Computed values

SiO₂ glass, holes trapped by the film itself
functional: DFT-HSE06
remark: this method missed its lab check; a learned potential made the glass; HSE06 spreads holes too much in silica
σ[ε_vert(+1→0) − E_VBM] over sites: 0.39 eV

SrFeVO₅ [C2/c, no. 15]
functional: r2SCAN+U
modulus of rigidity: 31.7 GPa
Young's modulus E: 86.2 GPa

Sc₂Ir₂GaAl₃ [Cm, no. 8]
functional: DFT-r2SCAN
CIELAB lightness: 78
CIELAB a*: 0.00
CIELAB b*: 7
CIE 1976 a,b chroma: 7

Sc₄CuS₂ [Cmcm, no. 63]
functional: DFT-r2SCAN
dNN(Sc–S): 2.54 Å
dNN(Sc–Cu): 2.68 Å

K₂PrIO₆ [Fm3̄m, no. 225]
functional: DFT-HSE06
remark: 4f levels left out
theoretical electronic band gap: 4.23 eV

orthorhombic BaPd (010) grown on trigonal Mg₄Nb₂O₉ (0001)
functional: r2SCAN+rVV10
shortest interatomic distance across the interface: 2.60 Å
interface dipole: -0.21 eV

CrRh4CuGa2 [P4/mmm], at 5 GPa
functional: PBEsol+DMFT
maximum dynamically screened moment of a d shell in the paramagnetic state: 2.929 Bohr magnetons
max. instantaneous d moment: 3.266 Bohr magnetons

MgGaAlSe₄ [I4̄, no. 82], calculated at 300 K
functional: r2SCAN+rVV10
phonon thermal conductivity: 7.6 W/(m K)
phonon thermal conductivity of the isotopically pure crystal: 7.8 W/(m K)
phonon thermal conductivity κph in grains of size 100 nm: 4.0 W/(m K)
thermal diffusivity α (lattice only): 5.0 mm²/s
volumetric heat capacity at constant volume: 1.52 MJ/(m³ K)
heat-capacity-weighted phonon–phonon linewidth in per cent of frequency: 0.84

AgAuSn₂ [P2₁/m, no. 11]
functional: DFT-r2SCAN
Vzz at the Ag nucleus: 5.88 ×10²¹ V/m²

ilmenite CoTiO₃
functional: r2SCAN+U
total magnetic moment per atom: 0.00 Bohr magnetons per atom

hexagonal Ta₅N₆ (0001) grown on cubic PrB₆ (111)
functional: r2SCAN+rVV10
work of separation: 1.93 J/m²
shortest interatomic distance across the interface: 2.41 Å
work function difference (Ta₅N₆ minus PrB₆): -0.07 eV

La₂PI₂ [P3̄m1, no. 164]
functional: r2SCAN+rVV10
plasma frequency: 2.68 eV
r.m.s. Fermi speed: 5.31 ×10⁵ m/s
product of resistivity and mean free path: 36.7 ×10⁻¹⁶ Ω m²
ωp,min: 0.47 eV
maximum plasma energy ħω_p: 3.27 eV
ρλ along the most favorable axis: 24.7 ×10⁻¹⁶ Ω m²

LaGdPI₂ [P3m1, no. 156]
functional: r2SCAN+rVV10
dNN(Gd–P): 2.84 Å
dNN(La–P): 2.95 Å
dNN(Gd–I): 3.16 Å
dNN(La–I): 3.27 Å

BaCuTiS₃ [Cmcm, no. 63]
functional: DFT-r2SCAN
per-atom electron population of the occupied Ba(5p) states: 6.0
Ba 5p-band center vs. VBM (occupied states): -13.47 eV
per-atom electron population of the occupied Cu(3d) states: 9.7
Cu 3d-band center vs. VBM (occupied states): -2.87 eV
per-atom electron population of the occupied Ti(3d) states: 2.7
Ti 3d-band center vs. VBM (occupied states): -2.46 eV

InTe [I4/mcm], (101) surface, 5.4 Å film
functional: DFT-HSE06
theoretical electronic band gap: 1.04 eV
lab value: bulk InTe (I4/mcm): band gap = 0.22 eV (polycrystal, optical absorption)

Ni₃Rh₄ [I4/mmm, no. 139], (103) face
functional: DFT-r2SCAN
electron work function: 4.62 eV

Sc3Ga3Al [C2/m]
functional: DFT-r2SCAN
per-atom electron population of the occupied Al(3p) states: 2.2
barycentre of the filled part of the Al 3p band referenced to the Fermi energy: -3.61 eV

film of tetragonal CuInS₂ (110) on tetragonal InGaP₂ (100) [zincblende (110)]
functional: r2SCAN+rVV10
remark: not checked against measurements
barrier height for holes going from CuInS₂ to InGaP₂: 0.28 eV
barrier height for electrons going from InGaP₂ to CuInS₂: -0.75 eV

LaSbP₂ [Cm, no. 8]
functional: DFT-r2SCAN
ε2^inter(3 eV): 17
ε2^inter(5 eV): 11

BaAuGaSe3 [C2/m]
functional: DFT-r2SCAN
ΔHf: -1.13 eV/atom

Ba₂Se₃ [P1̄, no. 2]
functional: DFT-PBEsol
lattice parameter a: 5.096 Å
unit cell dimension b: 5.121 Å
unit cell dimension c: 6.619 Å
crystal density: 5.194 g/cm³
⟨dNN⟩: 2.895 Å

La4ScTe5 [R-3m]
functional: r2SCAN+rVV10
Vzz at the Sc nucleus: -0.05 ×10²¹ V/m²
electric field gradient asymmetry η at the scandium nucleus: 0.00
size of the Sc NMR quadrupolar coupling CQ: 0.266 MHz
highest ν_NQR(Sc): 0.057 MHz

Si2C [I-4m2], (100) surface, 8.1 Å film
functional: Tersoff (force field)
specific surface energy: 1.64 J/m²

ThRh2In2 [Cmc21], (130) surface
functional: r2SCAN+rVV10
electron work function: 3.85 eV

FeNi₂Ga [P4/mmm, no. 123], at 2.5 GPa
functional: PBEsol+DMFT
maximum dynamically screened moment of a d shell in the paramagnetic state: 2.064 Bohr magnetons
max. instantaneous d moment: 2.421 Bohr magnetons

MnPdZn₂ [Fm3̄m, no. 225]
functional: r2SCAN+SOC
Mn orbital moment for magnetization along the a axis: 0.007 Bohr magnetons
Pd orbital moment for magnetization along the a axis: 0.011 Bohr magnetons

Ce₂Rh₁₅Si₇ [Pm3̄m, no. 221]
functional: DFT-r2SCAN
remark: metallic, and in good metals electrons carry most of the heat
bulk/shear modulus ratio: 3.39
longitudinal speed of sound: 5.64 km s⁻¹
transverse sound velocity: 2.60 km s⁻¹
average elastic wave velocity vm: 2.93 km s⁻¹
ΘD: 358 K
theoretical minimum κL: 1.0 W/(m K)

BaCu₂SnS₄ [P3₁21, no. 152], Fe substituting for Sn (Fe_Sn), in the growth regime where the defect forms most readily
functional: r2SCAN with HSE06 band edges
remark: further charges may be stable
E_f(q = -1, EF = E_VBM): 1.08 eV
E_f(q = -2, EF = E_VBM): 2.98 eV
E_f(q = -3, EF = E_VBM): 4.57 eV
E_f(q = -4, EF = E_VBM): 6.88 eV

CsLi₂Cl₃ [Pbcn, no. 60], n-type conduction
functional: HSE06+SOC
largest ratio of power factor to scattering time at 300 K: 2.7 ×10¹⁰ W/(m K² s)
largest ratio of power factor to scattering time at 600 K: 7.4 ×10¹⁰ W/(m K² s)
largest ratio of power factor to scattering time at 900 K: 14 ×10¹⁰ W/(m K² s)

Sn₂₂.₇Ga₁₂.₈O₆₄.₅ glass
functional: DFT-r2SCAN
remark: a learned potential made the glass
low-frequency dielectric constant: 13.761

Zn₂₂.₄Sn₁₁Ga₈.₉O₅₇.₇ glass
functional: DFT-r2SCAN
remark: a learned potential made the glass
low-frequency dielectric constant: 13.571

hexagonal WSi₂ [P6₂22, no. 180], B substituting for Si (B_Si), in the growth regime where the defect forms most readily
functional: r2SCAN with HSE06 band edges
E_f(q = 0, EF = E_VBM): 1.22 eV
E_f(q = -1, EF = E_VBM): 1.23 eV